r²SCAN+U gives Li2NiO2 [P-3m1] an antiferromagnetic transition temperature of 45 K, a mean-field critical temperature of 71 K, a Curie–Weiss temperature of 65 K, a width of the magnon spectrum of 27 meV, a speed of the fastest magnons of 1.3 km s⁻¹ and a lowest magnon velocity of 0.61 km s⁻¹. DFT-r2SCAN predicts that FrYMnTe3 [Cmcm] has an antiferromagnetic transition temperature of 92 K, a mean-field critical temperature of 189 K, a Curie–Weiss temperature of -224 K, a width of the magnon spectrum of 22 meV and a speed of the fastest magnons of 15 km s⁻¹. r²SCAN+U predicts that lithium nickel oxide [C2/m, no. 12] has an antiferromagnetic transition temperature of 39 K, a mean-field critical temperature of 51 K, a Curie–Weiss temperature of -0.40 K, a width of the magnon spectrum of 41 meV, a speed of the fastest magnons of 7.7 km s⁻¹ and a lowest magnon velocity of 4.5 km s⁻¹. In experiments on LiNiO2 (R-3m), the Curie-Weiss temperature is 29 K (with a little nickel in lithium's place, from the magnetic susceptibility, on a powder). r²SCAN+rVV10 predicts that the cesium yttrium scandium iodide CsYScI6 [C2, no. 5] has an antiferromagnetic transition temperature of 4.5 K, a mean-field critical temperature of 10 K, a Curie–Weiss temperature of -10 K, a width of the magnon spectrum of 5.4 meV and a speed of the fastest magnons of 5.2 km s⁻¹. r²SCAN+U predicts that FePtSbO6 [P-31c, no. 163] has an antiferromagnetic transition temperature of 50 K, a mean-field critical temperature of 64 K, a Curie–Weiss temperature of -75 K, a width of the magnon spectrum of 7.1 meV, a speed of the fastest magnons of 4.7 km s⁻¹ and a lowest magnon velocity of 3.4 km s⁻¹. DFT-r2SCAN gives the silver chromium hafnium sulfide AgCrHfS4 [Imma, no. 74] an antiferromagnetic transition temperature of 70 K, a mean-field critical temperature of 121 K, a Curie–Weiss temperature of 51 K, a width of the magnon spectrum of 39 meV, a speed of the fastest magnons of 5.4 km s⁻¹ and a lowest magnon velocity of 3.4 km s⁻¹. r²SCAN+U predicts that CaCuP2O7 [P-1, no. 2] has an antiferromagnetic transition temperature of 12 K, a mean-field critical temperature of 24 K, a Curie–Weiss temperature of -23 K, a width of the magnon spectrum of 12 meV, a speed of the fastest magnons of 9.4 km s⁻¹ and a lowest magnon velocity of 0.77 km s⁻¹. DFT-r2SCAN gives ZnIrSbO6 [P4_2nm, no. 102] an antiferromagnetic transition temperature of 33 K, a mean-field critical temperature of 61 K, a Curie–Weiss temperature of -138 K, a width of the magnon spectrum of 20 meV, a speed of the fastest magnons of 8.5 km s⁻¹ and a lowest magnon velocity of 4.3 km s⁻¹. r²SCAN+U predicts that the magnesium iron oxide Mg5FeO6 [C2/m, no. 12] has an antiferromagnetic transition temperature of 3.7 K, a mean-field critical temperature of 5.4 K, a Curie–Weiss temperature of -2.3 K, a width of the magnon spectrum of 0.96 meV, a speed of the fastest magnons of 0.42 km s⁻¹ and a lowest magnon velocity of 0.12 km s⁻¹. r²SCAN+U predicts that the potassium cobalt molybdenum oxide K4CoMo4O15 [P-1, no. 2] has an antiferromagnetic transition temperature of 0.89 K, a mean-field critical temperature of 2.8 K, a Curie–Weiss temperature of -2.8 K, a width of the magnon spectrum of 0.48 meV and a speed of the fastest magnons of 0.34 km s⁻¹. r²SCAN+U predicts that 9R-cesium nickel fluoride has an antiferromagnetic transition temperature of 52 K, a mean-field critical temperature of 106 K, a Curie–Weiss temperature of -55 K, a width of the magnon spectrum of 30 meV, a speed of the fastest magnons of 3.8 km s⁻¹ and a lowest magnon velocity of 2.6 km s⁻¹. As measured, CsNiF3 (P63/mmc) has a Néel temperature of 2.665 K (neutron magnetic Bragg intensity). As measured, CsNiF3 (phase not stated) has a Curie-Weiss temperature of -75 K (not the form ordering near 2.7 K). DFT-r2SCAN gives Zr3Co2Al5 intermetallic [P4/mbm, no. 127] an antiferromagnetic transition temperature of 24 K, a mean-field critical temperature of 30 K, a Curie–Weiss temperature of 8.1 K and a width of the magnon spectrum of 118 meV. DFT-r2SCAN gives the lanthanum palladium fluoride LaPdF6 [P-1, no. 2] an antiferromagnetic transition temperature of 7.0 K, a mean-field critical temperature of 16 K and a Curie–Weiss temperature of -17 K. DFT-r2SCAN gives Ca2FeO3Cl [P4/nmm] an antiferromagnetic transition temperature of 410 K, a mean-field critical temperature of 917 K, a Curie–Weiss temperature of -847 K, a width of the magnon spectrum of 104 meV and a speed of the fastest magnons of 42 km s⁻¹. Experimentally, it has a Néel temperature of 360 K (roughly, by Mössbauer spectroscopy, on a powder). r²SCAN+U predicts that PbFeGe3O7(OH)2·H2O [P2_1/m, no. 11] has an antiferromagnetic transition temperature of 3.1 K, a mean-field critical temperature of 7.3 K, a Curie–Weiss temperature of -11 K, a width of the magnon spectrum of 1.2 meV, a speed of the fastest magnons of 0.95 km s⁻¹ and a lowest magnon velocity of 0.12 km s⁻¹. r²SCAN+U predicts that Y2MnCrO6 [P21/c] has an antiferromagnetic transition temperature of 90 K, a mean-field critical temperature of 223 K, a Curie–Weiss temperature of 122 K and a width of the magnon spectrum of 62 meV. r²SCAN+U predicts that lead manganese tungstate [Fm-3m, no. 225] has an antiferromagnetic transition temperature of 13 K, a mean-field critical temperature of 21 K, a Curie–Weiss temperature of -63 K and a width of the magnon spectrum of 4.3 meV. r²SCAN+U gives FeIn(AsO4)2 [I-4m2, no. 119] an antiferromagnetic transition temperature of 47 K, a mean-field critical temperature of 80 K, a Curie–Weiss temperature of -78 K, a width of the magnon spectrum of 8.6 meV, a speed of the fastest magnons of 5.9 km s⁻¹ and a lowest magnon velocity of 1.3 km s⁻¹. r²SCAN+U predicts that lithium iron(III) pyrophosphate [P2_1, no. 4] has an antiferromagnetic transition temperature of 31 K, a mean-field critical temperature of 44 K, a Curie–Weiss temperature of -54 K, a width of the magnon spectrum of 5.1 meV, a speed of the fastest magnons of 3.1 km s⁻¹ and a lowest magnon velocity of 0.90 km s⁻¹. As measured, it has a Néel temperature of 26.9 K (by ac susceptibility, on a single crystal). r²SCAN+U gives CsTiF4 [P4/nmm] an antiferromagnetic transition temperature of 27 K, a mean-field critical temperature of 67 K, a Curie–Weiss temperature of -67 K, a width of the magnon spectrum of 34 meV and a speed of the fastest magnons of 15 km s⁻¹. r²SCAN+U predicts that FeSnSbO6 [P-31c] has an antiferromagnetic transition temperature of 49 K, a mean-field critical temperature of 66 K, a Curie–Weiss temperature of -83 K, a width of the magnon spectrum of 7.7 meV, a speed of the fastest magnons of 5.1 km s⁻¹ and a lowest magnon velocity of 3.8 km s⁻¹. DFT-r2SCAN predicts that the sodium chromium titanium sulfide NaCrTiS4 [Cm, no. 8] has an antiferromagnetic transition temperature of 45 K, a mean-field critical temperature of 79 K, a Curie–Weiss temperature of -7.7 K, a width of the magnon spectrum of 24 meV, a speed of the fastest magnons of 6.6 km s⁻¹ and a lowest magnon velocity of 1.3 km s⁻¹. DFT-r2SCAN predicts that La2NiO4 [I4/mmm] has an antiferromagnetic transition temperature of 258 K, a mean-field critical temperature of 583 K, a Curie–Weiss temperature of -531 K, a width of the magnon spectrum of 173 meV and a speed of the fastest magnons of 72 km s⁻¹. In experiments on La2NiO4 (orthorhombic Bmab, Cmce), the Néel temperature is 327 K (oxygen excess near zero, sample dependent). In experiments on La2NiO4 (phase not stated), the Curie-Weiss temperature is -500 K (approximate, high-temperature Curie-Weiss fit, magnetic susceptibility). DFT-r2SCAN gives PdGeF6 [R-3, no. 148] an antiferromagnetic transition temperature of 8.2 K, a mean-field critical temperature of 11 K, a Curie–Weiss temperature of -9.2 K, a width of the magnon spectrum of 3.1 meV, a speed of the fastest magnons of 1.8 km s⁻¹ and a lowest magnon velocity of 0.88 km s⁻¹. DFT-r2SCAN predicts that the sodium silver fluoride NaAg4F7 [P1, no. 1] has an antiferromagnetic transition temperature of 17 K, a mean-field critical temperature of 157 K, a Curie–Weiss temperature of -161 K, a width of the magnon spectrum of 49 meV, a speed of the fastest magnons of 20 km s⁻¹ and a lowest magnon velocity of 4.4 km s⁻¹. r²SCAN+U gives the cesium copper nickel fluoride Cs2Cu2NiF6 [C2/m, no. 12] an antiferromagnetic transition temperature of 8.1 K, a mean-field critical temperature of 11 K, a Curie–Weiss temperature of -14 K, a width of the magnon spectrum of 3.3 meV, a speed of the fastest magnons of 2.4 km s⁻¹ and a lowest magnon velocity of 1.1 km s⁻¹. r²SCAN+U+rVV10 predicts that KLiFe2Br8 [P-3] has an antiferromagnetic transition temperature of 3.7 K, a mean-field critical temperature of 13 K and a Curie–Weiss temperature of -37 K. DFT-r2SCAN predicts that the zinc manganese selenide Zn3MnSe4 [P-43m, no. 215] has an antiferromagnetic transition temperature of 6.8 K, a mean-field critical temperature of 11 K, a Curie–Weiss temperature of -9.6 K, a width of the magnon spectrum of 2.8 meV, a speed of the fastest magnons of 0.94 km s⁻¹ and a lowest magnon velocity of 0.59 km s⁻¹. DFT-r2SCAN gives the sodium barium osmium oxide NaBa3OsO6 [R-3c, no. 167] an antiferromagnetic transition temperature of 63 K, a mean-field critical temperature of 88 K, a Curie–Weiss temperature of -90 K, a width of the magnon spectrum of 15 meV, a speed of the fastest magnons of 11 km s⁻¹ and a lowest magnon velocity of 6.5 km s⁻¹. DFT-r2SCAN gives Hf3Co2NiGa3 intermetallic [P-62m, no. 189] an antiferromagnetic transition temperature of 274 K and a mean-field critical temperature of 405 K.